As measured, Zn (P63/mmc) has a resistivity of 5.8 μΩ cm (single crystal, in the basal plane, 273 K), a resistivity of 6 μΩ cm (along c, heading says room temperature, text says near 0 C) and an electron–phonon coupling constant of 0.38 (by McMillan's formula, from measured Tc with mu* = 0.13). According to PBEsol, hcp Zn [P63/mmc] (remark: doubtful) has an ab-plane electron-phonon resistivity at 300 K of 5.251 μΩ·cm, a c-axis resistivity due to electron-phonon scattering at 300 K of 5.699 μΩ·cm and an electron-phonon coupling parameter of 0.391.
According to PBEsol, Mo$_2$W [No. 139] has an ab-plane electron-phonon resistivity at 300 K of 5.683 μΩ·cm, a c-axis resistivity due to electron-phonon scattering at 300 K of 5.808 μΩ·cm, an electron-phonon coupling parameter of 0.377 and a mean free path of electrons at 300 K of 13.32 nm.
In the lab, unstrained Ir (Fm-3m) shows a resistivity of 5.3 μΩ cm (298 K, near room temperature), a resistivity of 4.71 μΩ cm (wrought metal) and an electron–phonon coupling constant of 0.33 (by McMillan's formula, from Tc and Debye temperature, assuming mu* = 0.13). At the r2SCAN level, fcc iridium (+2.4% axial strain in the [001] direction) shows an ab-plane electron-phonon resistivity at 300 K of 5.228 μΩ·cm, a c-axis resistivity due to electron-phonon scattering at 300 K of 5.022 μΩ·cm, an electron-phonon coupling parameter of 0.457 and a mean free path of electrons at 300 K of 7.840 nm.
Experiment gives ZrAs (P63/mmc) a resistivity of 393 μΩ cm (powder, 300 K, four-lead). At the PBEsol level, TiP-type zirconium monoarsenide shows an ab-plane electron-phonon resistivity at 300 K of 27.06 μΩ·cm, a c-axis resistivity due to electron-phonon scattering at 300 K of 40.20 μΩ·cm, an electron-phonon coupling parameter of 0.206 and a mean free path of electrons at 300 K of 9.743 nm.
According to PBEsol, Ni$_2$CaP$_2$ [No. 139] has an ab-plane electron-phonon resistivity at 300 K of 16.51 μΩ·cm, a c-axis resistivity due to electron-phonon scattering at 300 K of 8.221 μΩ·cm, an electron-phonon coupling parameter of 0.251 and a mean free path of electrons at 300 K of 10.98 nm.
At the r2SCAN level, sudburyite (PdSb) [P63/mmc] (+3% biaxial strain in the (0001) plane) shows an ab-plane electron-phonon resistivity at 300 K of 17.47 μΩ·cm, a c-axis resistivity due to electron-phonon scattering at 300 K of 22.03 μΩ·cm, an electron-phonon coupling parameter of 0.707 and a mean free path of electrons at 300 K of 6.131 nm.
At the PBEsol level, epsilon-HfH2 [I4/mmm] (+1.6% biaxial strain in the (001) plane, other dimensions held) shows an ab-plane electron-phonon resistivity at 300 K of 11.92 μΩ·cm, a c-axis resistivity due to electron-phonon scattering at 300 K of 11.97 μΩ·cm, an electron-phonon coupling parameter of 0.195 and a mean free path of electrons at 300 K of 17.48 nm.
In experiments on Ni2LaP2 (I4/mmm), the resistivity is 152 μΩ cm (polycrystal, 300 K, four-probe ac). According to PBEsol, Ni$_2$LaP$_2$ [No. 139] has an ab-plane electron-phonon resistivity at 300 K of 28.07 μΩ·cm, a c-axis resistivity due to electron-phonon scattering at 300 K of 17.07 μΩ·cm, an electron-phonon coupling parameter of 0.335 and a mean free path of electrons at 300 K of 7.871 nm.